AuIn [P4/nmm, tetragonal] by WC → volume 21 Å³/atom
NbPt5Cu2 [I4/mmm] by DFT-PBEsol → formation energy -0.4 eV/atom
C₁₅H₁₁ClO₂ [P1̄, triclinic] by r2SCAN+rVV10 shifted to the HSE06 gap → refractive index at long wavelengths 1.83, electronic permittivity 3.37, refractive index at 589 nm 1.89, birefringence at long wavelengths 0.407, birefringence at 589 nm 0.474, Abbe number 19
Si(110) on Ga₂AsP(112) [zincblende (110)], lattice match 2 by r2SCAN+rVV10 → work of separation 2.61 J/m², shortest distance across 2.30 Å, interface dipole 0.19 eV
CuAlTe₂(001) deposited on InAs(100), lattice match 2 by r2SCAN+rVV10 with dielectric-dependent hybrid r2SCAN band edges (remark: not checked against measurements) → valence offset (film less substrate) 0.31 eV, conduction offset (film less substrate) 2.25 eV
AlTaO₄ [Pnc2, orthorhombic], electron carriers by r2SCAN + spin-orbit coupling (remark: The electrons are so heavy that they may hop rather than move in bands, which the calculation assumes) → Seebeck coefficient at 900 K (doping 1e+18 per cm³) -865 μV/K, Seebeck coefficient at 900 K (doping 1e+19 per cm³) -667 μV/K, Seebeck coefficient at 900 K (doping 1e+20 per cm³) -468 μV/K, Seebeck coefficient at 900 K (doping 1e+21 per cm³) -270 μV/K
TiZn2Al5 [C2/m] by DFT (r2SCAN) → volume 16 Å³/atom
CoMn2Ti2S8 [C2/m] by DFT (r2SCAN) → bulk modulus 62 GPa
LiAlB₁₄ [Imma, orthorhombic] by DFT (r2SCAN) → field gradient Vzz (Li) 0.088 ×10²¹ V/m², field gradient's asymmetry (Li) 0.25, quadrupole coupling size (Li) 0.085 MHz, highest NQR line (Li) 0.043 MHz, field gradient Vzz (Al) 4.83 ×10²¹ V/m², field gradient's asymmetry (Al) 0.87
ScPd [Pm-3m] by vdW-DF-cx → lattice constant a 3.270 Å [expt.: a = 3.283 Å (experimental lattice constant quoted from earlier work)]
Ba₂Pd₃Sn₄Bi [P4̄m2, tetragonal] by DFT (r2SCAN) → permittivity at 633 nm (ε1) -3.8, permittivity at 633 nm (ε2) 15
LaMoO4F [C2/m], (110) surface, ending in half a plane of O over half a plane of O and Mo, from the bulk band edges by hybrid DFT (HSE06) → surface electron affinity 4.1 eV
Sr₆CuRu₂O₁₂ [C2/m, monoclinic] by r2SCAN+U → magnetic moment 0.0 μB/atom
Ba₂HfTiO₆ [P4mm, tetragonal], iron on the hafnium site (Fe_Hf) by hybrid DFT (HSE06) → transition level above valence band (+2/+1) 0.27 eV, transition level below conduction band (+2/+1) 3.78 eV, transition level above valence band (+1/0) 0.46 eV, transition level below conduction band (+1/0) 3.59 eV, transition level above valence band (0/-1) 0.53 eV, transition level below conduction band (0/-1) 3.52 eV
C-type Y₂O₃, aluminum–nitrogen defect pair (Al_Y–N_O) by hybrid DFT (HSE06) → binding energy (positive if they attract) (Fermi level at the host's own trapped hole's level) 0.95 eV, binding energy (positive if they attract) (Fermi level at mid-gap) 0.28 eV, binding energy (positive if they attract) (Fermi level at the conduction band's bottom) -0.07 eV, binding energy (positive if they attract) (between neutral defects) 0.63 eV
AgPt3O6 [Cmmm] by DFT (r2SCAN) → computed band gap 0.0 eV
Sr₂PtN₂ [I4/mmm, tetragonal] by DFT (r2SCAN) → energy above hull 5 meV/atom, cohesive energy 4.53 eV/atom, density 6.93 g/cm³, formation energy with spin-orbit coupling -0.752 eV/atom
BiCuSnS₄ [Imma, orthorhombic], at 300 K by DFT (r2SCAN) → lattice thermal conductivity 1.6 W/(m K), isotopically pure lattice thermal conductivity 1.6 W/(m K), lattice thermal conductivity in 100 nm grains 1.1 W/(m K), lattice thermal diffusivity 0.94 mm²/s, isochoric heat capacity 1.71 MJ/(m³ K), heat capacity weighted anharmonic linewidth percent of frequency 6.7
NaBaP₃O₉ [P2₁2₁2₁, orthorhombic], vacancy on the oxygen sublattice (V_O), site 4a at 0.18 0.69 0.13, in the growth that favours it most by r2SCAN with HSE06 band edges (remark: further charges may be stable) → formation energy with Fermi level in mid gap 1.16 eV
Fe₂OBr₃ [C2/m, monoclinic] by r2SCAN+U+rVV10 → electron density of states mass 13 m_e, effective density of conduction states at 300 K 1.2e+21 per cm³, distance to the next conduction band of its spin 0.00 eV, hole mass 29 m_e, hole density of states mass 12 m_e, effective density of valence states at 300 K 9.9e+20 per cm³
R3m MoS2(0001) on R-3m CaCN2(11-20) by r2SCAN+rVV10 with HSE06 band edges → valence offset (film less substrate) -0.19 eV, conduction offset (film less substrate) -3.63 eV
Rb₃Ag₂SnCl₉ [P3̄m1, trigonal], tin-119 Mössbauer spectra by r2SCAN+rVV10 → isomer shift against CaSnO3 or SnO2 (Sn) 1.15 mm/s, quadrupole splitting (Sn) -0.03 mm/s, field gradient Vzz (Sn) 0.32 ×10²¹ V/m², field gradient's asymmetry (Sn) 0.00
Cu₂CdSiTeS₃ [Cm, monoclinic] by DFT (r2SCAN) (remark: signs depend on the cell's orientation) → electrons' part of the Pockels coefficient (r51) -1.90 pm/V, electrons' part of the Pockels coefficient (r13) -1.89 pm/V, electrons' part of the Pockels coefficient (r11) -1.15 pm/V, electrons' part of the Pockels coefficient (r31) -0.82 pm/V, electrons' part of the Pockels coefficient (r53) -0.83 pm/V, electrons' part of the Pockels coefficient (r33) -1.14 pm/V
BaSrCdBiSb [Cmc2₁, orthorhombic] by r2SCAN+rVV10 → electrons per atom (filled shells, Ba 5p) 6.0, band centre from the valence band top (filled shells, Ba 5p) -13.54 eV, electrons per atom (filled shells, Cd 4d) 10, band centre from the valence band top (filled shells, Cd 4d) -8.89 eV, electrons per atom (filled shells, Bi 6s) 1.8, band centre from the valence band top (filled shells, Bi 6s) -10.14 eV